GaO$_2$Pd in #166 by r2SCAN → E_above_hull 21 meV per atom, E$_{coh}$ 4.58 eV atom⁻¹, DOS at the Fermi level 0.11 per eV per atom, unrenormalised electronic heat capacity coefficient 1.08 mJ/(mol K²), calculated density 7.66 g/cm³
amorphous Si21Ge15Te56Se8 by r²SCAN+rVV10 (remark: a learned potential made the glass) → S$_{vib}$ at room temperature 5.05 k_B per atom, zero-point energy per atom 28.3 meV per atom
FeSn$_2$Y$_6$ in #189, (10$\bar{1}$0) surface plane, 13.9 Å thin film by PBEsol+DMFT → Sommerfeld parameter γ 23.958 mJ/(mol K²)
HfPtSb in #62 by r2SCAN → E_above_hull 251 meV per atom, E$_{coh}$ 5.56 eV atom⁻¹, DOS at the Fermi level 0.40 per eV per atom, unrenormalised electronic heat capacity coefficient 2.79 mJ/(mol K²), calculated density 13.44 g/cm³, E$_{form}$ (SOC) -0.680 eV atom⁻¹
FeMnSe$_4$ in #10 by r²SCAN+rVV10 → E_above_hull 58 meV per atom, E$_{coh}$ 3.65 eV atom⁻¹, DOS at the Fermi level 0.31 per eV per atom, unrenormalised electronic heat capacity coefficient 4.38 mJ/(mol K²), calculated density 5.87 g/cm³
Ge$_6$Mn$_6$Yb in #38 by r2SCAN → E_above_hull 50 meV per atom, E$_{coh}$ 3.69 eV atom⁻¹, DOS at the Fermi level 0.40 per eV per atom, unrenormalised electronic heat capacity coefficient 12.2 mJ/(mol K²), calculated density 7.70 g/cm³, E$_{form}$ (SOC) -0.260 eV atom⁻¹
Ba$_2$Ir$_3$RhSb$_4$ in #115 by r2SCAN → E_above_hull 32 meV per atom, E$_{coh}$ 4.75 eV atom⁻¹, DOS at the Fermi level 0.48 per eV per atom, unrenormalised electronic heat capacity coefficient 11.2 mJ/(mol K²), calculated density 10.33 g/cm³, E$_{form}$ (SOC) -0.632 eV atom⁻¹
Co in Fm-3m by PBEsol+DMFT → Sommerfeld parameter γ 10.70 mJ/(mol K²); vs measured: Co (P63/mmc): Sommerfeld coefficient = 4.5 mJ/(mol K²)
Cu8AgAl4 in Pmm2 by r2SCAN → E_above_hull 104 meV per atom, E$_{coh}$ 3.83 eV atom⁻¹, DOS at the Fermi level 0.24 per eV per atom, unrenormalised electronic heat capacity coefficient 7.3 mJ/(mol K²), calculated density 6.98 g/cm³
H$_4$K$_2$Pd in #139 by r2SCAN → constant-volume heat capacity at 50 K 41.3 J/(mol K), constant-volume heat capacity at 100 K 65.1 J/(mol K), constant-volume heat capacity at 200 K 87.5 J/(mol K), constant-volume heat capacity at 298 K 104.3 J/(mol K), constant-volume heat capacity at 600 K 137.2 J/(mol K), constant-volume heat capacity at 1000 K 156.8 J/(mol K)
NbSbTi in #139 by r2SCAN → E_above_hull 15 meV per atom, E$_{coh}$ 5.02 eV atom⁻¹, DOS at the Fermi level 0.60 per eV per atom, unrenormalised electronic heat capacity coefficient 4.23 mJ/(mol K²), calculated density 7.40 g/cm³, E$_{form}$ (SOC) -0.465 eV atom⁻¹
CoSO4 in Cmcm by r²SCAN+U, quasi-harmonic to first order, at constant pressure, with the electrons' part, if any → C$_P$ (r²SCAN+U, T = 300 K) 98.4 J/(mol K); vs measured: heat capacity = 103 J/(mol K) (298.15 K, low-temperature calorimetry by Weller)
CoSe$_4$Ta in #31 by r²SCAN+rVV10 → E_above_hull 0.0 meV per atom, E$_{coh}$ 4.69 eV atom⁻¹, DOS at the Fermi level 0.12 per eV per atom, unrenormalised electronic heat capacity coefficient 1.74 mJ/(mol K²), calculated density 7.36 g/cm³, E$_{form}$ (SOC) -0.669 eV atom⁻¹
fingerite (Cu$_{11}$O$_{26}$V$_6$) by r2SCAN → 50 K vibrational entropy 56 J/(mol K), 100 K vibrational entropy 219 J/(mol K), 200 K vibrational entropy 563 J/(mol K), 298 K vibrational entropy 860 J/(mol K), 600 K vibrational entropy 1496 J/(mol K), 1000 K vibrational entropy 2012 J/(mol K)
FeSi2 in P4/mmm by PBEsol+DMFT → Sommerfeld parameter γ 2.472 mJ/(mol K²)
GaPd$_6$V in #123 by r2SCAN → E_above_hull 1 meV per atom, E$_{coh}$ 4.41 eV atom⁻¹, DOS at the Fermi level 0.60 per eV per atom, unrenormalised electronic heat capacity coefficient 11.20 mJ/(mol K²), calculated density 10.8 g/cm³